DFT results

[r²SCAN] Ca₂La₂BeN₄ [I4/mmm]: mass density = 4.71 g/cm^3, energy above the lowest-energy combination of other phases = 21 meV/atom, atomization energy per atom = 5.18 eV per atom
[r2SCAN+rVV10] CsAgCl₄ [C2/c]: ΔE_f = -1.16 eV per atom
[r2SCAN+rVV10] Tl₂Cd₃Te₄ [P3̄m1]: mass density = 6.84 g/cm^3, energy above the lowest-energy combination of other phases = 38 meV/atom, atomization energy per atom = 2.49 eV per atom
[GGA-PBEsol] NbWC [Pmn2₁]: average DOS within approximately ±0.2 eV of the Fermi level = 0.439 states/eV per atom, G_VRH = 161.5 GPa, modulus of elasticity (Hill average) = 411.1 GPa, Drude plasma energy ħω_p averaged over directions = 5.184 eV, orientationally averaged ρλ figure of merit = 10.54 10⁻¹⁶ Ω m², ν_VRH = 0.273
[r²SCAN] SrCaGaTaO₆ [I4̄]: average volume per atom = 12.0 Å^3/atom
[r2SCAN+rVV10] Ga2InB3Sb6 [P3m1]: average DOS within approximately ±0.4 eV of the Fermi level = 0.401 states/eV per atom
[GGA-PBEsol] 2H-LiNbS2 [P63/mmc], -1.5% uniaxial strain along [0001], other dimensions held: avg. NN distance r_NN = 2.482 Å, shortest Nb–X distance (X in the first shell) = 2.473 Å, d_max from Nb to its first coordination shell = 2.473 Å
[GW (G₀W₀@PBE)] SiSe2 [P3121]: calculated smallest direct gap = 2.545 eV
[vdW-DF-cx] LiAuS [Cmcm]: net magnetic moment μ = 0.00 μB per atom
[r²SCAN] RhCuAl2 [P4/mmm]: average DOS within approximately ±0.2 eV of the Fermi level = 0.280 states/eV per atom, mean carrier speed at the Fermi energy = 7.405 10⁵ m/s, G_VRH = 78.68 GPa, modulus of elasticity (Hill average) = 204.4 GPa, elastic stiffness constant C11 = 238.3 GPa, elastic stiffness constant C12 = 132.3 GPa
[Boltzmann equation in r2SCAN] CaMg₂Sb₂ [P3̄m1], temperature: 300, grain: 50: average lattice thermal conductivity at 300 K from the Boltzmann transport equation with r2SCAN = 5.30 W/mK, κ_lat along the lowest-conductivity axis (T = 300 K, BTE, r²SCAN) = 4.80 W/mK, ratio of largest to smallest principal lattice thermal conductivity at 300 K from the phonon Boltzmann equation at the r²SCAN level = 1.16, average phonon linewidth-to-frequency ratio at 300 K from the Boltzmann transport equation with r2SCAN = 1.4 %, wave-like tunneling fraction of the lattice thermal conductivity at 300 K from the Boltzmann transport equation with r2SCAN = 1 %, lattice thermal conductivity κ_L at 300 K with 50 nm grains (r2SCAN) = 2.7 W/mK; vs measured: thermal conductivity 4.55 W/(m K) (polycrystal, 295 K, laser flash)
[PBEsol+DMFT at 600 K with a fixed double counting, paramagnetic] HfCo₃B [P4/mbm], double counting: fixed, kelvin: 600: band gap of the paramagnetic state from DMFT = 0.0 eV, max. long-lived local moment m_z (DMFT, PM phase) = 1.7 Bohr magnetons, largest instantaneous local magnetic moment along one axis from DMFT = 1.92 Bohr magnetons